DFT results

La$_2$O$_2$F in P4/nmm; r2SCAN+rVV10; computed band gap E$_g$: 0.00 eV
CuFe$_2$O$_4$ (copper ferrite) in P2$_1$/m; r2SCAN; net magnetic moment μ: 0.14 μB per atom [experimental value: CuFe2O4 (spinel, Fd-3m): saturation moment per atom 0.186 μB (from saturation magnetisation)]
NbTi3N4 in P4/mmm; GFN1-xTB (tight binding); elastic stiffness c44: 104.9 GPa; Poisson's ratio (Hill): 0.297; polycrystalline P-wave velocity: 7.551 km s⁻¹; isotropic aggregate V$_S$: 4.058 km s⁻¹; elastic Debye temperature θ$_D$: 659.7 K
GaSe in P-3m1; r2SCAN+D4; density ρ: 4.99 g/cm³; energy relative to competing phases: 5 meV atom⁻¹ [experimental value: GaSe (hexagonal, P63/mmc): density 5.03 g/cm³]
AlB2-type ScB2 in P6/mmm, +1.6% biaxial strain in the (10-10) plane; PBEsol; average volume per atom: 10.1 A^3/atom [experimental value: unstrained ScB2 (P6/mmm): volume 10.08 Å³/atom (diffraction)]
B1 rubidium chloride, at 0.5 GPa; PBEsol (remark: without LO-TO splitting); highest-frequency Γ mode without LO–TO splitting: 121 cm-1 [experimental value: RbCl (Fm-3m): highest zone-centre phonon 118 cm⁻¹ (film, far-infrared transmission)]
GaAlN2 in P3m1, -1% biaxial strain in the (11-20) plane; PBEsol; Poisson's ratio (Hill): 0.271; polycrystalline P-wave velocity: 8.618 km s⁻¹; isotropic aggregate V$_S$: 4.832 km s⁻¹; elastic Debye temperature θ$_D$: 724.4 K
KVOF$_4$ in Pna2$_1$; r2SCAN; ε$_∞$: 2.27; min ω$_{opt}$(Γ): 13 cm-1; maximum zone-center phonon frequency with LO-TO splitting: 1074 cm-1; mean wavenumber of the polar vibrational modes: 107 cm-1
CsFe$_2$F$_7$ in Pmc2$_1$; r2SCAN+U; largest site-resolved magnetic moment: 4.03 μ_B; μ$_{0M}$: 0.00 T; energy of the lowest non-ferromagnetic order relative to the ferromagnetic state: -120 meV per magnetic atom
fluorite-type PtAl2 in Fm-3m; PBE; elastic stiffness c44: 44.90 GPa; Poisson's ratio (Hill): 0.363; polycrystalline P-wave velocity: 4.814 km s⁻¹; isotropic aggregate V$_S$: 2.232 km s⁻¹; elastic Debye temperature θ$_D$: 288.3 K
RuRhAgTi in F$\bar{4}$3m; PBEsol; frequency of the lowest Γ-point optical mode (negative values denote imaginary frequencies): 136.7 cm-1
cubic cadmium selenide in F$\bar{4}$3m; r2SCAN; computed direct band gap: 1.04 eV [experimental value: band gap 1.7 eV (zincblende, 300 K)]
Hf3ZrN4 in Pm-3m; LDA; density of states within about 0.2 eV of the Fermi energy: 0.311 states/eV per atom
MnFe$_4$Al$_8$ in I$\bar{4}$2m; r2SCAN; average volume per atom: 13.3 A^3/atom
BiPaO$_4$ in R$\bar{3}$m; r2SCAN; density ρ: 10.12 g/cm³; energy of cohesion: 6.18 eV per atom
BaHSI in R3m; r2SCAN+rVV10; density ρ: 3.71 g/cm³; energy of cohesion: 3.73 eV per atom